Simulation summary

Ca2N2Br (space group C2/c), +0.5% equibiaxial strain in (010) by DFT (PBEsol) → volume 17.6 Å³/atom
Sc2Hf2Fe5Co3 (space group P-6m2) by r2SCAN meta-GGA → volume 14.3 Å³/atom
Ag2CdF6 (space group P-1) by r2SCAN meta-GGA → volume 13.5 Å³/atom
NaMgSb (space group P4/nmm) by DFT-LDA → volume 25.7 Å³/atom [experiment: volume 27.57 Å³/atom (diffraction)]
Sr2Au2ZnSi5 (space group Amm2), +1% [100] uniaxial strain by DFT (PBEsol) → volume 19.3 Å³/atom
La2NiInC (space group P4/mmm) by HSE06 hybrid DFT → volume 22.6 Å³/atom
Cs8TaNbAs2S6 (space group P1) by HSE06+D3 → volume 34.8 Å³/atom
V4BC2 (space group Cmcm) by r2SCAN meta-GGA → volume 9.8 Å³/atom
Au2InBSe4 (space group I-4) by SCAN+rVV10 → volume 22.5 Å³/atom
Mo2AuC (space group P63/mmc) by r2SCAN meta-GGA → volume 14.0 Å³/atom
Cu3Ag (space group Cmmm) by r2SCAN meta-GGA → volume 12.9 Å³/atom
Cs2OsO2Cl4 (space group I4/mmm) by r2SCAN meta-GGA → volume 29.1 Å³/atom
half-Heusler ZrIrAs by r2SCAN meta-GGA → volume 19.1 Å³/atom
MoGe2 (space group P6222) by r2SCAN meta-GGA → volume 15.0 Å³/atom [experiment: MoGe2 (Pnma): volume 15.65 Å³/atom (diffraction)]
ThVO4F (space group C2/m) by r2SCAN meta-GGA → volume 16.5 Å³/atom
chalcopyrite ZnSnN2 (space group I-42d), under 2.5 GPa by DFT (PBEsol) → volume 13.2 Å³/atom
Zn2SbPO6 (space group Cmcm) by r2SCAN meta-GGA → volume 12.2 Å³/atom
Ag2ZnSiS2Te2 (space group Fmm2) by MACE-MPA-0 (machine-learned potential) → volume 25.9 Å³/atom
Ge0.933Cd0.067Te (space group R3m), random solid solution by r²SCAN+rVV10 (remark: The semilocal gap was 0.08 eV narrower at other k-points than at the end members' valleys, so the gap is too wide by about that) → volume 27.2 Å³/atom
In2Ga2SbAs3 (space group P4mm) by PET-OMAD-S (machine-learned potential) → volume 22.0 Å³/atom
LiCdAl3As4 (space group P-43m) by r2SCAN meta-GGA → volume 22.2 Å³/atom
InGa5PSb5 (space group P3m1) by vdW-DF2 → volume 32.4 Å³/atom
K2B4O7 (space group P-1) by DFT (PBEsol) → volume 12.0 Å³/atom [experiment: volume 11.92 Å³/atom (diffraction)]
Cs2Pu3O8(TeO3)2 (space group P-1) by r²SCAN+U → volume 19.4 Å³/atom
Y3AgAl3Si2 (space group P-62m) by PET-OMat-S (machine-learned potential) → volume 20.0 Å³/atom
Ta2PdSe4S2 (space group C2/m) by r²SCAN+rVV10 → volume 21.6 Å³/atom
La4Ni3O10 (space group Cmce) by DFT (PBE) → volume 12.4 Å³/atom [experiment: volume 12.16 Å³/atom (diffraction)]
BaSr2Hf6N9 (space group P-31m) by r2SCAN meta-GGA → volume 13.6 Å³/atom
Ga0.378In0.622Sb (space group F-43m), random solid solution by r²SCAN+rVV10 → volume 32.2 Å³/atom
Sc2CBr2 (space group R-3m) by r²SCAN+rVV10 → volume 19.9 Å³/atom
ZrTa2W3 (space group P4/mmm) by r2SCAN meta-GGA → volume 17.5 Å³/atom
Sn2Pb2S2TeSe (space group Pm) by r²SCAN+rVV10 → volume 28.5 Å³/atom